Compound  Space group  System  experimental value  Method  Remark  Result
Co2 O6 Pb1 Sb1  R3, rhombohedral  -  -  HSE06 hybrid DFT  -  calculated smallest valence-to-conduction band separation at the same k-point 3.60 eV; calculated band gap in the presence of spin-orbit coupling 3.48 eV
Ce1 Cl5 Y1  P2$_1$/m, monoclinic  -  -  HSE06 hybrid DFT  -  calculated smallest valence-to-conduction band separation at the same k-point 1.42 eV
As1 Ga1 O3  R3m, rhombohedral  -  -  HSE06 hybrid DFT  -  calculated smallest valence-to-conduction band separation at the same k-point 5.34 eV; calculated band gap in the presence of spin-orbit coupling 4.42 eV
Hg1 O4 Pu1  P2$_1$/c, monoclinic  -  -  HSE06 hybrid DFT  -  calculated smallest valence-to-conduction band separation at the same k-point 2.41 eV
Cr2 Pd1 Rb2 Te4  Fddd, orthorhombic  -  -  HSE06 hybrid DFT  -  calculated smallest valence-to-conduction band separation at the same k-point 1.71 eV
α-GeSe  Pnma  -  smallest direct gap 1.21 eV (orthorhombic layered, 300 K, photoreflectance)  vdW-DF-cx  -  calculated smallest valence-to-conduction band separation at the same k-point 0.76 eV
NaSi  C2/c  -  -  HSE06 hybrid DFT  -  calculated smallest valence-to-conduction band separation at the same k-point 1.74 eV
PdSeICl  P-1  -  -  HSE06 hybrid DFT  -  calculated smallest valence-to-conduction band separation at the same k-point 1.55 eV; calculated band gap in the presence of spin-orbit coupling 1.36 eV; calculated SOC-corrected minimum direct gap 1.56 eV
LiOH·H$_2$O  C2/m, monoclinic  -  -  r²SCAN+rVV10  -  calculated smallest valence-to-conduction band separation at the same k-point 5.65 eV
In4Te3  Pnnm  on the r2SCAN+rVV10 structure  band gap 0.48 eV  DD-r²SCANH  -  calculated smallest valence-to-conduction band separation at the same k-point 0.52 eV
BaGa2Ge2O8  P21/c  -  -  r²SCAN+D3  -  calculated smallest valence-to-conduction band separation at the same k-point 4.14 eV
Be2 Po1 Te1  I$\bar{4}$2d, tetragonal  -  -  HSE06 hybrid DFT  -  calculated smallest valence-to-conduction band separation at the same k-point 2.37 eV
Li2Ti2CoRhSi2  P-4m2  -  -  r2SCAN meta-GGA  -  calculated smallest valence-to-conduction band separation at the same k-point 1.59 eV
CsIn4Br5  I4/mmm  -  -  HSE06 hybrid DFT  -  calculated smallest valence-to-conduction band separation at the same k-point 2.25 eV; calculated band gap in the presence of spin-orbit coupling 2.20 eV
Na2La2Ti3O10  I4/mmm  -  band gap 3.5 eV (powder)  HSE06 hybrid DFT  -  calculated smallest valence-to-conduction band separation at the same k-point 3.82 eV; calculated band gap in the presence of spin-orbit coupling 3.66 eV
BaSiN2  Cmce  -  band gap 4.1 eV (powder, diffuse reflectance)  HSE06 hybrid DFT  -  calculated smallest valence-to-conduction band separation at the same k-point 4.28 eV; calculated band gap in the presence of spin-orbit coupling 4.12 eV
C$_7$H$_7$CeN$_2$O$_8$  P$\bar{1}$, triclinic  -  -  HSE06 hybrid DFT  -  calculated smallest valence-to-conduction band separation at the same k-point 2.26 eV
ErOCl  R-3m  -  -  HSE06 hybrid DFT  4f levels left out  calculated smallest valence-to-conduction band separation at the same k-point 6.44 eV
VF3·2H2O  P21/c  -  -  HSE06 hybrid DFT  -  calculated smallest valence-to-conduction band separation at the same k-point 3.60 eV
Ba2 Cl2 F1 H1  P4/nmm, tetragonal  -  -  HSE06 hybrid DFT  -  calculated smallest valence-to-conduction band separation at the same k-point 5.01 eV
Cd1 Si1 Te4 Zn1  I$\bar{4}$, tetragonal  -  -  r2SCAN meta-GGA  -  calculated smallest valence-to-conduction band separation at the same k-point 1.57 eV
Br8 Ca3 Ge1  R$\bar{3}$m, rhombohedral  -  -  HSE06 hybrid DFT  -  calculated smallest valence-to-conduction band separation at the same k-point 4.36 eV; calculated band gap in the presence of spin-orbit coupling 4.03 eV
Na2CuO2  Cmc21  -  -  HSE06 hybrid DFT  -  calculated smallest valence-to-conduction band separation at the same k-point 2.49 eV; mass per unit volume 3.84 g cm⁻³; decomposition energy ΔE$_d$ (compound minus competing phases) -7 meV atom⁻¹
Ag2Te  P-3m1  -  Ag2Te (P21/c): band gap 0.06 eV  r²SCAN+rVV10  -  calculated smallest valence-to-conduction band separation at the same k-point 0.11 eV; calculated band gap in the presence of spin-orbit coupling 0.00 eV